{"formula": "VMn2Ge", "sg": "Fm-3m, no. 225", "xc": "r2SCAN+DMFT at 600 K with a fixed double counting", "magnetic ions' share of the states at the poorer edge of the gap by DMFT, taken as 0 if there is no gap or a wide band sets it [%]": 0.00}
{"formula": "Cs4IO5", "sg": "I4, no. 79", "xc": "r2SCAN+rVV10", "theoretical band gap [eV]": 0.8}
{"formula": "Ac2TiVO6", "sg": "P21/c", "xc": "r2SCAN+U", "net moment [μB/atom]": 0.0}
{"formula": "ZnNi5", "sg": "C2/m, no. 12", "xc": "r2SCAN", "volume [Å³/atom]": 11}
{"formula": "Hg2Rb3F9", "sg": "P-3m1, no. 164", "xc": "HSE06", "theoretical band gap [eV]": 0.5}
{"formula": "GdOs2", "sg": "P63/mmc", "xc": "MACE-MPA-0 (machine-learned potential)", "volume [Å³/atom]": 18, "measured": "volume = 18.05 Å³/atom (diffraction)"}
{"formula": "RbZnSnCl5", "sg": "C2/c", "xc": "r2SCAN+rVV10", "energy above hull [meV/atom]": 50, "cohesive energy [eV/atom]": 3.12, "density [g/cm³]": 3.06, "formation energy with spin-orbit coupling [eV/atom]": -1.547}
{"formula": "hexagonal close-packed argon", "xc": "LDA", "volume [Å³/atom]": 29}
{"formula": "SnSc3K3S8", "sg": "R-3m, no. 166", "xc": "r2SCAN", "mean phonon frequency (K) [cm-1]": 122, "mean phonon frequency (Sc) [cm-1]": 202, "mean phonon frequency (Sn) [cm-1]": 129, "mean phonon frequency (S) [cm-1]": 229}
{"formula": "ordered In1.5Ga0.5O3", "sg": "Ia-3, no. 206", "case": "O-site vacancy, in the growth that favours it most", "xc": "r2SCAN with HSE06 band edges", "remark": "further charges may be stable", "formation energy with Fermi level in mid gap [eV]": -1.20}
{"formula": "TaPd2Zn", "sg": "P4/mmm", "xc": "HISS", "lowest optical phonon at the zone centre (negative if imaginary) [cm⁻¹]": 114.8}
{"formula": "NiV2Si2", "sg": "Immm, no. 71", "xc": "optPBE-vdW", "density of states within about 0.2 eV of the Fermi level [states/eV per atom]": 0.549}
{"formula": "ZnYRbSe3", "sg": "Cmcm, no. 63", "xc": "r2SCAN+rVV10", "field gradient Vzz (Rb) [×10²¹ V/m²]": 1.32, "field gradient's asymmetry (Rb)": 0.48, "quadrupole coupling size (Rb) [MHz]": 4.25, "highest NQR line (Rb) [MHz]": 2.20, "field gradient Vzz (Y) [×10²¹ V/m²]": 3.47, "field gradient's asymmetry (Y)": 0.17}
{"formula": "bismuth(III) oxide (Bi2O3)", "sg": "R3, no. 146", "xc": "HSE06", "theoretical band gap [eV]": 3.2, "measured": "Bi2O3 (β): band gap = 2.75 eV (powder, particles about 150 nm)"}
{"formula": "Li2Rb2SiO4", "sg": "P-1, no. 2", "case": "Li-site vacancy, site 2i at 0.43 0.19 0.44", "xc": "r2SCAN with HSE06 band edges", "remark": "further charges may be stable", "zero phonon line (electron capture at charge 0) [eV]": 3.93, "relaxation energy (electron capture at charge 0) [eV]": 1.35, "mean phonon energy (electron capture at charge 0) [meV]": 65, "lower bound on the Huang Rhys factor (electron capture at charge 0)": 20.8, "classical barrier to nonradiative capture (electron capture at charge 0) [eV]": 1.23, "emission peak if radiative (electron capture at charge 0) [eV]": 2.58}
{"formula": "Zn8PtPd2", "sg": "C2/m, no. 12", "xc": "r2SCAN", "unscreened plasma energy of free electrons [eV]": 6.94, "least unscreened plasma energy over polarisations [eV]": 6.25, "lowest plasmon [eV]": 13.01, "plasmonic quality −ε1/ε2 at 633 nm": 0.78, "sunlight absorbed by an opaque piece [%]": 29, "daylight through a 10 nm film [%]": 36}
{"formula": "Cr2GeS4", "sg": "Fd-3m, no. 227", "xc": "r2SCAN", "volume [Å³/atom]": 19}
{"formula": "Al7Mg2", "sg": "P-31m, no. 162", "xc": "PBEsol", "theoretical band gap [eV]": 0.0}
{"formula": "Bi4AlK3Cs6", "sg": "P63/mmc, no. 194", "xc": "r2SCAN+rVV10", "mean Bader charge (Cs) [e]": 0.65, "mean Bader charge (K) [e]": 0.71, "mean Bader charge (Al) [e]": 1.10, "mean Bader charge (Bi) [e]": -1.78}
{"formula": "HfAg2GeO5", "sg": "C2/m, no. 12", "xc": "r2SCAN", "net moment [μB/atom]": 0.0}
{"formula": "LaPt6Ge3Si", "sg": "P-6m2", "xc": "r2SCAN", "mean interband ε2 from 800 to 2500 nm": 37}
{"formula": "tetragonal MoO2(101) deposited on monoclinic NbSb2(20-1)", "xc": "r2SCAN+rVV10", "work of separation [J/m²]": 1.18, "shortest distance across [Å]": 2.04}
{"formula": "RhSbSe", "sg": "P213, no. 198", "case": "Sb-site vacancy, in the growth that favours it most", "xc": "r2SCAN with HSE06 band edges", "formation energy with Fermi level in mid gap [eV]": 2.71}
{"formula": "Co2Se2ICl", "sg": "Pmm2", "xc": "r2SCAN+rVV10", "largest spin moment within a sphere [μB]": 0.28}